Computed values

1. ThOSe (P4/nmm): HSE06 calculated direct band gap 1.57 eV [measured: band gap 1.65 eV (single crystal, single-crystal optical absorption)]
2. NaSnS (P-3m1): HSE06 calculated direct band gap 0.09 eV